Calculated properties

CuVO4 (space group Imma) was studied in r²SCAN+rVV10 and r²SCAN, where its conduction-band Fröhlich electron–phonon coupling constant equals 5.70, its Fröhlich polaron coupling constant for holes equals 4.02, its polaron binding energy for holes equals 140 meV and its mean LO phonon frequency ω$_{LO}$ equals 34 meV. hexagonal Ba$_2$Ag$_2$SbP (space group P-6m2) (temperature: 600 K) was studied in r²SCAN+rVV10 (remark: These force constants put the top of the spectrum at 240 cm⁻¹, where frozen waves give 228, so the fit is doubtful), where its lattice thermal conductivity along the a axis within a single 100 nm grain equals 0.84 W m-1 K-1, its b-axis κ$_{ph}$ within one 100 nm crystallite equals 0.84 W m-1 K-1 and its c-axis lattice thermal conductivity of a single 100 nm grain equals 0.64 W m-1 K-1. KBaBi (space group P63/mmc) was studied in r²SCAN+rVV10, where its mean Bader effective charge Q$_B$ of K equals 0.70 e, its mean Bader effective charge Q$_B$ of Ba equals 1.20 e and its mean Bader effective charge Q$_B$ of Bi equals -1.90 e. Y2Pt3Cu (space group R-3m) was studied in OFR2, where its average DOS within approximately ±0.2 eV of the Fermi level equals 0.522 states/eV per atom. trigonal SrGeIrO$_6$ (space group P-31c) (temperature: 600 K) was studied in r2SCAN, where its lattice thermal conductivity along the a axis within a single 100 nm grain equals 3.3 W m-1 K-1, its b-axis κ$_{ph}$ within one 100 nm crystallite equals 3.3 W m-1 K-1 and its c-axis lattice thermal conductivity of a single 100 nm grain equals 1.5 W m-1 K-1. Within r²SCAN+rVV10, LaSb2 (space group Cmce) is found to have a calculated density of 6.90 g/cm^3. Cd2Zn3S4Se (space group I-4m2) was studied in r²SCAN+D4, where its volume equals 22.1 Å^3/atom. alpha-rubidium telluride was studied in r²SCAN+rVV10, where its √⟨u²⟩ per Cartesian component for Rb at 298 K equals 0.197 Å and its √⟨u²⟩ per Cartesian component for Te at 298 K equals 0.178 Å. rhombohedral molybdenum bromide MoBr$_6$ (space group R-3) (pressurized to 8 GPa) was studied in r²SCAN+rVV10 (remark: without LO-TO splitting), where its highest phonon wavenumber at q = 0 (without LO–TO splitting) equals 261 cm^-1. tetragonal Hf$_2$TaNi$_9$ intermetallic (space group P4/mmm) was studied in r2SCAN, where its unscreened Drude plasma energy equals 2.12 eV, its minimum Drude plasma frequency over polarization directions equals 1.74 eV, its position of the lowest plasmon resonance equals 16.14 eV, its opaque-surface solar absorptance α$_{sol}$ equals 42 %, its luminous transmittance of a 10 nm thick film equals 10 % and its bandwidth of hyperbolic dispersion equals 0.00 eV. Within HSE06, a Co substitutional on Nb in orthorhombic barium metaniobate (space group Pbam) is found to have a transition level ε(+2/+1) measured from the VBM of 0.09 eV, a transition level ε(+2/+1) measured down from the CBM of 3.99 eV, a transition level ε(+1/−1) measured from the VBM of 1.03 eV, a transition level ε(+1/−1) measured down from the CBM of 3.05 eV, a transition level ε(−1/−2) measured from the VBM of 1.25 eV and a transition level ε(−1/−2) measured down from the CBM of 2.83 eV. monoclinic TiFe$_{14}$Co$_{26}$Ni$_4$Cu$_2$Ga$_{16}$Ge (space group Pm) was studied in r2SCAN, where its calculated density equals 8.69 g/cm^3, its decomposition energy ΔE$_d$ (compound minus competing phases) equals 46 meV atom⁻¹, its cohesive energy equals 4.44 eV atom⁻¹ and its DOS at the Fermi level equals 0.32 per eV per atom. Within r2SCAN, trigonal Zr$_4$Bi$_2$AsP (space group P-3m1) is found to have a real part ε$_1$ of the complex permittivity for 633 nm light of 6.1 and an imaginary part of the relative permittivity at 633 nm of 17. Within LAK, tetragonal NiCu$_2$Zn intermetallic (space group P4/mmm) (remark: doubtful) is found to have a Fermi-surface average of v$_F$ of 6.686 10⁵ m/s. orthorhombic Sc$_2$S$_2$Se (space group Immm) was studied in HSEsol, where its calculated VBM–CBM gap equals 2.05 eV. Within r2SCAN, a hexagonal cobalt palladium arsenide CoPd$_3$As$_2$(0001) slab (space group P-62m) (NM calculation) is found to have a surface energy σ of 1.04 J/m². MgSb2I2 (space group P-3m1) was studied in HSE06, where its calculated VBM–CBM gap equals 1.73 eV. monoclinic ZrPd$_2$Au$_2$ intermetallic (space group C2/m) was studied in r2SCAN, where its D(E$_F$) with spin-orbit interaction equals 0.45 per eV per atom. NbAu2Zn (space group P4/mmm) was studied in r2SCAN, where its spectral reflectance R(λ) at 450 nm equals 47 %, its spectral reflectance R(λ) at 550 nm equals 53 %, its spectral reflectance R(λ) at 633 nm equals 53 % and its spectral reflectance R(λ) at 650 nm equals 55 %. Within PBEsol, ZrNi2Si2 (space group I4/mmm) is found to have a volume of 13.4 Å^3/atom. When it is measured, the volume is 13.61 Å³/atom (diffraction). cubic manganese monogermanide (space group P2$_1$3) (temperature: 300 K) was studied in r2SCAN, where its median mean free path of heat-carrying phonons equals 30 nm, its v$_{median}$ of heat-carrying phonons equals 2.5 km s⁻¹ and its τ$_{median}$ of heat-conducting phonons equals 8.6 ps. monoclinic ordered CaSe$_{0.25}$S$_{0.75}$ (space group P2/c) was studied in r2SCAN, where its S a-axis RMS displacement at 298 K equals 0.088 Å, its b-axis RMS displacement of S at 298 K equals 0.088 Å and its rms thermal displacement of S atoms parallel to c at 298 K equals 0.088 Å. Rb<sub>3</sub>S<sub>8</sub>Sc<sub>3</sub>U (space group R-3m) was studied in r²SCAN+rVV10, where its Rb 4p orbital occupancy per atom equals 6.0, its band center ε_4p − E$_{VBM}$ of occupied Rb states equals -11.57 eV, its Sc 3d orbital occupancy per atom equals 1.6, its U 6d orbital occupancy per atom equals 2.4, its U 5f orbital occupancy per atom equals 2.9 and its band center ε_5f − E$_{VBM}$ of occupied U states equals -0.76 eV. Within PBEsol, rhombohedral Ni$_5$AgSn$_2$ intermetallic (space group R3m) (pressurized to 2 GPa) is found to have an average DOS within approximately ±0.2 eV of the Fermi level of 0.642 states/eV per atom.